First-principles data

Sr2Bi4Ti5O18 in Aea2, No. 41; r²SCAN+rVV10; bulk modulus K 104 GPa
V2Ru5Rh in I4/mmm, No. 139; r2SCAN meta-GGA; bulk modulus K 298 GPa
Zr6IrPt in I4/mmm, No. 139; r2SCAN meta-GGA; bulk modulus K 126 GPa
Ba3Mg4In4 in Immm, No. 71; r2SCAN meta-GGA; bulk modulus K 31 GPa
InSeS in C2/m, No. 12; r²SCAN+D3(BJ); bulk modulus K 49 GPa
LaCu3Cr4O12 in Im-3, No. 204; r²SCAN+U; bulk modulus K 222 GPa
Li4Pd3 in I4/mmm, No. 139; r2SCAN meta-GGA; bulk modulus K 53 GPa
ScAsO4 (scandium orthoarsenate) in Cmcm, No. 63; r2SCAN meta-GGA; bulk modulus K 87 GPa
Ba2AgAu3 in Fmmm, No. 69; r2SCAN meta-GGA; bulk modulus K 48 GPa
Nb2W3Al in R-3m, No. 166; PET-OMat-S (machine-learned potential); bulk modulus K 212 GPa
Nb7Rh in R-3m, No. 166; r2SCAN meta-GGA; bulk modulus K 190 GPa
CaRhIrGa2 in I-4m2, No. 119; r2SCAN meta-GGA; bulk modulus K 109 GPa
LiGaTeS in I2_12_12_1, No. 24; r²SCAN+rVV10; bulk modulus K 39 GPa
NdB6 in Pm-3m; BEEF-vdW; bulk modulus K 175 GPa [measured: bulk modulus = 205 GPa (200 K, from elastic constants)]
Mg4NF5 in C2/m, No. 12; r2SCAN meta-GGA; bulk modulus K 71 GPa
Ba3Mg2Zn in P4/mmm, No. 123; r2SCAN meta-GGA; bulk modulus K 18 GPa
V2Zn2C in R-3m, No. 166; PET-OMat-S (machine-learned potential); bulk modulus K 113 GPa
Hg2Cd3S2Te3 in Imm2, No. 44; PET-MAD-S 1.6 (machine-learned potential); bulk modulus K 45 GPa
Ba2Mg6Ge3 in P-62m, No. 189; r2SCAN meta-GGA; bulk modulus K 42 GPa
DyMgIn in P-62m, No. 189; r2SCAN meta-GGA; bulk modulus K 59 GPa
TiIrO4 in Pc; r2SCAN meta-GGA; bulk modulus K 257 GPa
V6O13 (hexavanadium tridecaoxide) in C2/m, No. 12; PBE+U; bulk modulus K 152 GPa
diaspore (AlO(OH)) in Pnma; r²SCAN+rVV10; bulk modulus K 160 GPa [measured: bulk modulus = 145.3 GPa (ultrasonics by Haussühl)]
UReB3 in P6_3/mmc, No. 194; r2SCAN meta-GGA; bulk modulus K 250 GPa
Sc3NbFe6Al2 in Cm, No. 8; DFT (PBEsol); bulk modulus K 150 GPa
La3Au4Al2 in C2/m, No. 12; r2SCAN meta-GGA; bulk modulus K 82 GPa
Sc2Cr4Si3C3 in C2/c; r2SCAN meta-GGA; bulk modulus K 141 GPa
LaY2AlO in P4/mmm, No. 123; r2SCAN meta-GGA; bulk modulus K 80 GPa
BaIn6Sn2 in P4/mmm, No. 123; r2SCAN meta-GGA; bulk modulus K 37 GPa
Ni3AgCu2 in P3m1; EAM (force field); bulk modulus K 123 GPa
Cu3Nb4O12 in Im-3, No. 204; r2SCAN meta-GGA; bulk modulus K 222 GPa
loellingite iron diarsenide, at p = 8 GPa; DFT (PBEsol); bulk modulus K 197 GPa